{"formula": "cubic silicon nitride", "case": "uniaxial strain ∥ [111]: +4.5%", "experiment": "unstrained Si3N4 (P63/m): thermal conductivity = 20 W/(m K) (ceramic, 298 K, hot-pressed 1900 °C, 4 wt% Y2O3 additive), thermal conductivity = 69 W/(m K) (in the basal plane, 300 K); unstrained Si3N4 (β, P63/m): thermal conductivity = 180 W/(m K) (along c, from thermal diffusivity)", "xc": "r²SCAN", "lowest optical phonon frequency at Γ (imaginary shown as negative) [cm^-1]": 294.4, "lattice thermal conductivity (κxx + κyy + κzz)/3 at room temperature [W m⁻¹ K⁻¹]": 72.42, "lattice thermal conductivity κ⊥ (normal to c) at room temperature [W m⁻¹ K⁻¹]": 75.92, "lattice thermal conductivity κL along c at room temperature [W m⁻¹ K⁻¹]": 65.43, "direction-averaged lattice contribution to the thermal conductivity at room temperature with every element isotopically pure [W m⁻¹ K⁻¹]": 73.91}